DFT results

| Crystal | Space group | System | Theory | Remark | Result | experimental value |
|---|---|---|---|---|---|---|
| fluorite-type lead dioxide | - | - | r2SCAN with spin-orbit coupling | - | E<sub>g</sub> (r2SCAN+SOC) 0.00 eV | - |
| Cs6LiO2 | Cmmm | - | DFT (r2SCAN) | - | cell volume per atom 53.9 Å³/atom | - |
| SnPt<sub>5</sub> | Cmmm | - | DFT-PBE | - | mass per unit volume 18.51 g/cm^3; decomposition energy ΔE<sub>d</sub> (compound minus competing phases) 39 meV per atom; cohesive energy of the solid 5.35 eV atom⁻¹; D(E<sub>F</sub>) 1.25 per eV per atom | - |
| dibasic lead sulfate (Pb<sub>3</sub>SO<sub>6</sub>) | P2<sub>1</sub>/m | freestanding sheet, number of layers: 2 | rev-vdW-DF2 | - | cleaving energy 0.66 J m-2 | - |
| ThCeN<sub>2</sub>BrCl | P4mm | - | DFT (r2SCAN) | - | mass per unit volume 7.13 g/cm^3; cohesive energy of the solid 5.87 eV atom⁻¹ | - |
| BaPt(BO3)2 | R-3 | - | r2SCAN+rVV10 | - | mass per unit volume 6.03 g/cm^3; cohesive energy of the solid 6.03 eV atom⁻¹ | - |
| Ta<sub>3</sub>Ra<sub>2</sub>RbO<sub>10</sub> | Amm2 | - | r2SCANh | - | calculated direct gap E<sub>g</sub>^dir 3.67 eV; calculated energy gap including spin-orbit interaction 3.21 eV; mass per unit volume 8.66 g/cm^3 | - |
| AlNaK<sub>2</sub>P<sub>2</sub> | Ibam | - | the RPA on the volume (on PBEsol's orbitals) | - | V<sub>0</sub> (RPA) 24.85 Å³/atom | - |
| PaO<sub>5</sub>I | Pmn2<sub>1</sub> | - | DFT (r2SCAN) | without LO-TO splitting | highest phonon wavenumber at q = 0 (without LO–TO splitting) 874 cm⁻¹ | - |
| LuIn2 | P6/mmm | - | DFT-PBEsol | - | ρ(300 K) for 8 nm × 8 nm wire 29.9 μΩ·cm | - |
| CsBiMgSe3 | Cmcm | - | r2SCAN, of the electrons alone, at long wavelengths | - | refractive index anisotropy (Δn) 0.906; RI 2.674 | - |
| RbBe2(BO3)F2 | R32 | - | r2SCAN, of the electrons alone, at long wavelengths | - | refractive index anisotropy (Δn) 0.072; RI 1.482 | size of the birefringence = 0.078 (at 400 nm) |
| rhombohedral aluminum carbide | R-3m | uniaxially strained by +2.25% along [0001] | DFT (LDA) | - | calculated E<sub>g</sub>^dir 1.982 eV | - |
| Mn<sub>2</sub>LuSi<sub>2</sub> | I4/mmm | - | DFT-PBE | - | formation energy from the elements -0.60 eV atom⁻¹ | - |
| PtCoSi4 | R-3m | (11-20) surface, 7.7 Å film | DFT-PBEsol | - | mean density of states in a window of roughly ±0.2 eV centred on E<sub>F</sub> 0.417 states/eV per atom | - |
| antifluorite lithium selenide | - | - | DFT-PBEsol | - | hole effective mass (harmonic mean over directions) 0.557 m₀; Hill-averaged shear modulus G<sub>H</sub> 26.89 GPa; VRH-averaged elastic modulus E 64.30 GPa; c<sub>11</sub> 68.32 GPa; c<sub>12</sub> 18.64 GPa | - |